compound  symmetry  experiment  method  remark  result
Na2CuAs  Cmcm  -  r²SCAN  -  formation energy per atom -0.47 eV atom⁻¹
LiAg2IrF6  R-3  -  r²SCAN  -  average volume per atom 12.2 Å^3/atom
NaInTe2  I4/mcm  -  r2SCAN+rVV10  -  static k value 19.0
O3-NaCoO2  R-3m  -  r²SCAN  -  magnetic moment per atom 0.00 μ_B/atom
LuIn2  P6/mmm  -  r²SCAN  -  energy relative to competing phases 58 meV per atom; total DOS at the Fermi energy 0.38 per eV per atom
Li3Ir2  R-3m  -  phonons alone in r2SCAN, at 300 K  -  electron mean free path λ at 300 K (r2SCAN) 12.4 nm
BaAl4  Fmmm  -  HSE  -  calculated band gap 0.00 eV
Th4Pa3Ru3  P63mc  -  r²SCAN  -  bulk elastic modulus 90 GPa
LiAg2TaTe4  I222  -  r2SCAN+rVV10  -  exfoliation energy per unit area 18.7 meV/Å²
K4Zn3Ga2Sb3  P-6m2  -  r2SCAN+rVV10  -  bulk elastic modulus 29 GPa
Nb5Sb4  I4/m  -  r²SCAN  -  formation energy per atom -0.37 eV atom⁻¹
Zr2NbCN2  I4mm  -  SevenNet-l3i5 (machine-learned potential)  without LO-TO splitting  highest phonon wavenumber at q = 0 (without LO–TO splitting) 567 cm⁻¹
Cs2UZrO6  Fm-3m  -  LDA, of the electrons alone, at long wavelengths  -  optical index n 2.393; n_max − n_min 0.000
CuVO3  R3c  -  r²SCAN  -  static k value 28.9
rubidium cyanate  P4/mmm  -  r²SCAN  -  magnetic moment per atom 0.00 μ_B/atom
RhAsTe  Pca21  -  r2SCAN+rVV10  -  calculated lowest direct bandgap 1.07 eV
Ti3SnB4  P-6m2  -  phonons alone in PBEsol, at 300 K  -  electron MFP at 300 K 17.1 nm
fcc calcium  -  volume 43.34 Å³/atom (diffraction)  PET-OMat-S (machine-learned potential)  -  average volume per atom 42.1 Å^3/atom
wolframite-type MnReO4  P2/c  -  r²SCAN  -  max. atomic moment 3.99 μB; μ0M 0.70 T; unsigned degree of spin polarisation at EF 100 %
calcium sulfate  I222  -  PBE0  -  magnetic moment per atom 0.00 μ_B/atom
sulfur dibromide  P31  -  r2SCAN+D4  -  magnetic moment per atom 0.00 μ_B/atom
A15 Mo3Pt  -  band gap 0 eV (A15, a metal, no gap)  GGA-PBE  -  calculated band gap 0.00 eV
rhombohedral potassium iodate  -  -  r²SCAN  -  r2SCAN high-frequency relative permittivity 3.41
SrAgSn  P63/mmc  -  r²SCAN  -  max. atomic moment 0.12 μB; μ0M 0.07 T; unsigned degree of spin polarisation at EF 25 %